Calculated properties

lanthanum hafnium antimonide La3HfSb5 in No. 193; PBEsol, harmonic, at constant volume; harmonic heat capacity at 298 K by PBEsol 218.7 J/(mol K)
potassium mercury tin telluride K2HgSnTe4 in No. 121; PBEsol, harmonic, at constant volume; harmonic heat capacity at 298 K by PBEsol 196.0 J/(mol K)
WC-type VN; PBEsol, harmonic, at constant volume; harmonic heat capacity at 298 K by PBEsol 32.2 J/(mol K); vs lab value: VN (Fm-3m): heat capacity 38 J/(mol K) (298.16 K, low-temperature calorimetry)
thallium tantalum telluride Tl3TaTe4 in No. 217; PBEsol, harmonic, at constant volume; harmonic heat capacity at 298 K by PBEsol 196.0 J/(mol K)
TaAu2 in P6/mmm, element: Au; PBEsol, harmonic, at constant volume; harmonic heat capacity at 298 K by PBEsol 72.6 J/(mol K)
HfTiRu2 in P4/mmm; PBEsol, harmonic, at constant volume; harmonic heat capacity at 298 K by PBEsol 93.2 J/(mol K)
MgAgAs-type LuAuSn, element: Au; PBEsol, harmonic, at constant volume; harmonic heat capacity at 298 K by PBEsol 72.9 J/(mol K)
yttrium gold silicide YAu2Si2 in No. 139, element: Au; PBEsol, harmonic, at constant volume; harmonic heat capacity at 298 K by PBEsol 115.5 J/(mol K)
iridium aluminum germanide Ir2AlGe2 in No. 164, element: Ge; PBEsol, harmonic, at constant volume; harmonic heat capacity at 298 K by PBEsol 117.0 J/(mol K)
LiBeSb in F-43m, element: Sb; PBEsol, harmonic, at constant volume; harmonic heat capacity at 298 K by PBEsol 62.1 J/(mol K)
ErMgGa3 intermetallic in No. 74; PBEsol, harmonic, at constant volume; harmonic heat capacity at 298 K by PBEsol 119.0 J/(mol K)
PtGeSe in Pca21, element: Ge; PBEsol, harmonic, at constant volume; harmonic heat capacity at 298 K by PBEsol 69.9 J/(mol K)
tantalum rhodium germanide TaRhGe in No. 62, element: Ge; PBEsol, harmonic, at constant volume; harmonic heat capacity at 298 K by PBEsol 69.9 J/(mol K)
thallium protactinium oxide TlPaO4 in No. 166; PBEsol, harmonic, at constant volume; harmonic heat capacity at 298 K by PBEsol 124.8 J/(mol K)
Ba4BiNTe in No. 107, element: Ba; PBEsol, harmonic, at constant volume; harmonic heat capacity at 298 K by PBEsol 168.7 J/(mol K)
strontium gallium tin hydride SrGaSnH in No. 156, element: Sr; PBEsol, harmonic, at constant volume; harmonic heat capacity at 298 K by PBEsol 79.6 J/(mol K)